- orthorhombic Ca2Si (space group Pnma): PBEsol volume 26.6 Å³/atom
- rock-salt lithium fluoride, (111) biaxial strain, ε = -0.5%: PBE volume 8.5 Å³/atom; vs expt.: unstrained LiF (Fm-3m): volume = 8.17 Å³/atom (diffraction)
- Li3MgSn4 (space group Im-3m): r²SCAN volume 21.3 Å³/atom
- cubic K4PdSn4 (space group #216): r²SCAN volume 32.4 Å³/atom
- Sn2OF2 (space group C2/m): rev-vdW-DF2 volume 18.9 Å³/atom; vs expt.: volume = 18.87 Å³/atom (diffraction)
- LiLa (space group P4/mmm): PBEsol volume 27.8 Å³/atom
- LuCmO3 (space group Cmcm): r²SCAN volume 13.6 Å³/atom
- GaBP2 (space group P-4m2), -1% biaxial strain in the (001) plane: rSCAN volume 15.6 Å³/atom
- orthorhombic TaW (space group #38): EAM (force field) volume 16.8 Å³/atom
- orthorhombic Gd3Pt4Si4 (space group #71): r²SCAN volume 18.9 Å³/atom
- tetragonal beryllium sulfate (space group #82): LDA volume 11.3 Å³/atom; vs expt.: volume = 11.59 Å³/atom (diffraction)
- hexagonal PtSn, pressurized to 6 GPa: optB88-vdW volume 20.5 Å³/atom; vs expt.: PtSn (P63/mmc) at ambient pressure: volume = 19.81 Å³/atom (diffraction)
- hexagonal TaWMoP3 (space group #174): PBE+rVV10L volume 14.9 Å³/atom
- B1 sodium iodide: TPSS volume 34.5 Å³/atom; vs expt.: volume = 33.90 Å³/atom (diffraction)
- monoclinic copper germanate (space group #10): r²SCAN volume 9.8 Å³/atom; vs expt.: CuGeO3 (Pmma): volume = 11.95 Å³/atom (diffraction)
- cubic ScNb3Ru4 (space group #229): r²SCAN volume 15.8 Å³/atom
- CsBiO2 (space group C2/c): r²SCAN volume 24.6 Å³/atom
- orthorhombic MgCdPtO4 (space group #74): r²SCAN volume 12.2 Å³/atom
- trigonal PdCr2RuP4 (space group #164), (0001) biaxial strain, ε = -2.4%: MACE-MPA-0 (machine-learned potential) volume 12.9 Å³/atom
- rhombohedral TiTaNb5Mo (space group #160): r²SCAN+rVV10 volume 17.4 Å³/atom
- cubic Hf3TiN4 (space group #221): PBEsol volume 11.0 Å³/atom
- SnP (space group P2/m): r²SCAN+rVV10 volume 25.4 Å³/atom
- NaMgAs (space group P4/nmm): rSCAN volume 22.7 Å³/atom; vs expt.: volume = 23.18 Å³/atom (diffraction)
- CuZn (space group Fd-3m): PET-OMat-S (machine-learned potential) volume 13.0 Å³/atom; vs expt.: CuZn (Pm-3m): volume = 12.77 Å³/atom (diffraction)
- tetragonal BST50 (space group #99): PW91 volume 12.7 Å³/atom
- rhombohedral NiGa (space group #166): PET-OMAD-S (machine-learned potential) volume 11.9 Å³/atom; vs expt.: NiGa (Pm-3m): volume = 12.02 Å³/atom (diffraction)
- T2-MgAl2C2 (space group #164), ε_[11-20] = -2%, uniaxial: PET-OMat-S (machine-learned potential) volume 11.4 Å³/atom; vs expt.: unstrained MgAl2C2 (P-3m1): volume = 11.49 Å³/atom (298 K, diffraction)
- KMnBr3 (space group I4/mcm): r²SCAN+U+rVV10 volume 29.0 Å³/atom
- cubic ScRu2Sb (space group #225): r²SCAN volume 16.0 Å³/atom
- CaC2-type barium peroxide: PBEsol volume 16.0 Å³/atom; vs expt.: volume = 16.33 Å³/atom (diffraction)
- cubic sodium hexafluorotantalate (space group #225): r²SCAN volume 18.2 Å³/atom
- hexagonal lead bromochloride (space group #189): r²SCAN+rVV10 volume 26.7 Å³/atom